Simulation summary

At the r2SCAN level, AcMg6In2 intermetallic (space group P4/mmm, #123) shows an E_hull of 18 meV per atom, an energy of cohesion of 2.31 eV per atom, a total DOS at the Fermi energy of 0.34 per eV per atom, a γ_bare of 7.11 mJ/(mol K²), a volumetric mass density of 4.33 g/cm3 and an E_form (SOC) of -0.243 eV per atom.

According to r2SCAN, the lithium chromium titanium sulfide Li2CrTiS4 (space group P2/m, #10) has an E_hull of 30 meV per atom, an energy of cohesion of 4.33 eV per atom, a total DOS at the Fermi energy of 0.32 per eV per atom, a γ_bare of 6.08 mJ/(mol K²) and a volumetric mass density of 3.14 g/cm3.

At the r²SCAN, harmonic level, the calcium platinum oxide Ca2PtO4 (space group Cmmm, #65) shows a r2SCAN ratio of the top to the bottom of the first phonon gap (1 if gapless) of 1, a vibrational zero-point energy at the r²SCAN level of 64.3 meV per atom and a S_vib(298 K, r2SCAN) of 131.6 J/(mol K).

According to r²SCAN+U, Mg6MnVO8 (space group P4/mmm) has a CV,m at 50 K of 13 J/(mol K), a CV,m at 100 K of 82 J/(mol K), a CV,m at 200 K of 230 J/(mol K), a CV,m at 298 K of 304 J/(mol K), a CV,m at 600 K of 371 J/(mol K) and a CV,m at 1000 K of 389 J/(mol K).

At the r2SCAN level, the yttrium copper arsenide Y2CuAs (space group Amm2, #38) shows an E_hull of 94 meV per atom, an energy of cohesion of 4.69 eV per atom, a total DOS at the Fermi energy of 0.49 per eV per atom, a γ_bare of 4.60 mJ/(mol K²) and a volumetric mass density of 5.96 g/cm3.

At the r2SCAN level, the lanthanum zinc platinum oxide La2ZnPtO6 (space group R-3, #148) shows a CV,m at 50 K of 47 J/(mol K), a CV,m at 100 K of 104 J/(mol K), a CV,m at 200 K of 171 J/(mol K), a CV,m at 298 K of 204 J/(mol K), a CV,m at 600 K of 236 J/(mol K) and a CV,m at 1000 K of 244 J/(mol K).

At the r2SCAN level, skutterudite Pt4ThGe12 shows an E_hull of 17 meV per atom, an energy of cohesion of 4.82 eV per atom, a total DOS at the Fermi energy of 0.41 per eV per atom, a γ_bare of 16.7 mJ/(mol K²), a volumetric mass density of 9.74 g/cm3 and an E_form (SOC) of -0.385 eV per atom. When it is measured, the Sommerfeld coefficient is 35 mJ/(mol K²) (filled skutterudite, polycrystal).

At the PBEsol+DMFT level, TiFeIrZn intermetallic (space group F-43m, #216) shows a Sommerfeld constant of 26.392 mJ/(mol K²).

At the PBEsol level, CaPd2Ga3 intermetallic (space group P6/mmm, #191) shows a third-law entropy at 298.15 K of 232.14 J/(mol K).

At the r2SCAN level, Mg2AuGa8 intermetallic (space group P4/mmm, #123) shows an E_hull of 119 meV per atom, an energy of cohesion of 2.73 eV per atom, a total DOS at the Fermi energy of 0.39 per eV per atom, a γ_bare of 10.1 mJ/(mol K²), a volumetric mass density of 6.66 g/cm3 and an E_form (SOC) of -0.053 eV per atom.

According to PBEsol+DMFT, TaNb2SiGe5 (space group C2, #5) (under biaxial strain of -1.2% in the (001) plane) has a Sommerfeld constant of 10.935 mJ/(mol K²).

According to r2SCAN, HfGeTe (space group P4/nmm) has an E_hull of 32 meV per atom, an energy of cohesion of 4.90 eV per atom, a total DOS at the Fermi energy of 0.13 per eV per atom, a γ_bare of 0.90 mJ/(mol K²), a volumetric mass density of 9.77 g/cm3 and an E_form (SOC) of -0.720 eV per atom. Measurements on HfGeTe (P4/nmm) find a density of 9.88 g/cm³ (tetragonal, X-ray density).

At the PBEsol+DMFT level, MgPtPd2 (space group P4/mmm) shows a Sommerfeld constant of 7.256 mJ/(mol K²).

According to r2SCAN, Hf3PtCu2 intermetallic (space group P-3m1, #164) has an E_hull of 87 meV per atom, an energy of cohesion of 5.86 eV per atom, a total DOS at the Fermi energy of 0.84 per eV per atom, a γ_bare of 11.82 mJ/(mol K²), a volumetric mass density of 13.7 g/cm3 and an E_form (SOC) of -0.447 eV per atom.

According to PBEsol+DMFT, the (100) face of vanadium tungsten nitride VW3N4 (space group Imm2, #44) (thickness t = 5.7 Å) has a Sommerfeld constant of 21.216 mJ/(mol K²).

At the PBEsol level, ordered TaAs0.75P1.25 (space group P1, #1) shows an average linear thermal expansion coefficient at 300 K of 5.708 ×10⁻⁶ K⁻¹, a Grüneisen constant γ at 300 K of 1.239, a constant-pressure heat capacity (Cp) at 300 K of 67.08 J/(mol K) and a third-law entropy at 298.15 K of 76.53 J/(mol K).

At the r²SCAN+rVV10 level, HgGaBr (space group P3m1) shows an E_hull of 139 meV per atom, an energy of cohesion of 2.03 eV per atom, a total DOS at the Fermi energy of 0.011 per eV per atom, a γ_bare of 0.09 mJ/(mol K²), a volumetric mass density of 6.85 g/cm3 and an E_form (SOC) of -0.264 eV per atom.

At the PBEsol+DMFT level, A15 PdV3 shows a Sommerfeld constant of 25.852 mJ/(mol K²).

According to r²SCAN+rVV10, Y8GeSb3Te4 (space group R-3m, #166) has an E_hull of 4 meV per atom, an energy of cohesion of 5.09 eV per atom, a total DOS at the Fermi energy of 0.35 per eV per atom, a γ_bare of 13.3 mJ/(mol K²), a volumetric mass density of 5.97 g/cm3 and an E_form (SOC) of -1.511 eV per atom.

According to a learned potential, harmonic, on a structure that the potential relaxed and DFT didn't, La3Lu5Pd4 intermetallic (space group P4/mmm, #123) (element: La, at: X) has a MLIP ratio of the top to the bottom of the first phonon gap (1 if gapless) of 1, a MLIP zero-point energy E_ZPE of 15.2 meV per atom, a S_vib (298 K, MLIP) of 598 J/(mol K), a frequency of the softest phonon mode at X predicted by a machine-learned potential (negative if unstable) of 31 cm^-1 and a La-projected average phonon frequency ⟨ω⟩ (ML potential) of 63 cm^-1.

According to r2SCAN, ZrPd6Pt intermetallic (space group P4/mmm, #123) has an E_hull of 61 meV per atom, an energy of cohesion of 4.95 eV per atom, a total DOS at the Fermi energy of 0.79 per eV per atom, a γ_bare of 14.80 mJ/(mol K²), a volumetric mass density of 12.37 g/cm3 and an E_form (SOC) of -0.455 eV per atom.

At the r2SCAN level, the calcium tungsten nitride Ca3W3N5 (space group P-1, #2) shows an E_hull of 321 meV per atom, an energy of cohesion of 5.66 eV per atom, a total DOS at the Fermi energy of 0.20 per eV per atom, a γ_bare of 5.2 mJ/(mol K²), a volumetric mass density of 7.50 g/cm3 and an E_form (SOC) of -0.727 eV per atom.

At the r²SCAN, quasi-harmonic to first order, at constant pressure, with the electrons' part, if any level, MgSiF6 (space group R-3, #148) shows a CP (r²SCAN, T = 300 K) of 149.6 J/(mol K).

At the r2SCAN level, TlHCO2 (space group Pnna, #52) shows a vibrational entropy S_vib at T = 50 K of 31.5 J/(mol K), a vibrational entropy S_vib at T = 100 K of 65.5 J/(mol K), a vibrational entropy S_vib at T = 200 K of 111.5 J/(mol K), a vibrational entropy S_vib at T = 298 K of 141.0 J/(mol K), a vibrational entropy S_vib at T = 600 K of 201.5 J/(mol K) and a vibrational entropy S_vib at T = 1000 K of 254.0 J/(mol K).

At the PBEsol+DMFT level, PdCo2PtGe2 (space group Amm2) (at 1.5 GPa) shows a Sommerfeld constant of 31.032 mJ/(mol K²).

According to PBEsol+DMFT, PdPt2Al intermetallic (space group P4/mmm, #123) has a Sommerfeld constant of 8.196 mJ/(mol K²).

According to PBEsol+DMFT, Mn3Cu intermetallic (space group Pmmn, #59) has a Sommerfeld constant of 26.948 mJ/(mol K²).

At the r2SCAN level, TiNiAs2 (space group Pnma) shows an E_hull of 41 meV per atom, an energy of cohesion of 4.42 eV per atom, a total DOS at the Fermi energy of 0.49 per eV per atom, a γ_bare of 4.68 mJ/(mol K²) and a volumetric mass density of 7.07 g/cm3.

According to r2SCAN, Hf6Rh5Ir intermetallic (space group Immm, #71) has an E_hull of 74 meV per atom, an energy of cohesion of 6.94 eV per atom, a total DOS at the Fermi energy of 0.73 per eV per atom, a γ_bare of 20.5 mJ/(mol K²), a volumetric mass density of 14.23 g/cm3 and an E_form (SOC) of -0.906 eV per atom.

At the r²SCAN, harmonic level, zinc-blende ZnSe (space group F-43m) shows a S_vib(298 K, r2SCAN) of 72.0 J/(mol K), a highest Γ-point phonon frequency without LO-TO splitting (r2SCAN) of 204 cm^-1, a r2SCAN imaginary soft-mode frequency (most negative value, 0 if none) of 0 cm^-1, a lowest Γ-point optical phonon frequency (r2SCAN, negative if imaginary) of 204 cm^-1, a mean vibrational frequency from the r²SCAN functional of 154 cm^-1 and a vibrational zero-point energy at the r²SCAN level of 28.7 meV per atom. When it is measured, the standard entropy is 16.8 cal/(mol K) (298 K) and the highest zone-centre phonon is 205 cm⁻¹ (zinc blende, powder, 300 K, Raman scattering).

According to PBEsol+DMFT, the (010) face of scandium molybdenum nitride Sc5MoN6 (space group C2/m, #12) (thickness t = 4.7 Å) has a Sommerfeld constant of 13.70 mJ/(mol K²).

At the r²SCAN+rVV10 level, the strontium manganese indium selenide Sr2MnInSe5 (space group Cmc21, #36) shows an E_hull of 73 meV per atom, an energy of cohesion of 4.02 eV per atom, a total DOS at the Fermi energy of 0.25 per eV per atom, a γ_bare of 5.40 mJ/(mol K²) and a volumetric mass density of 5.15 g/cm3.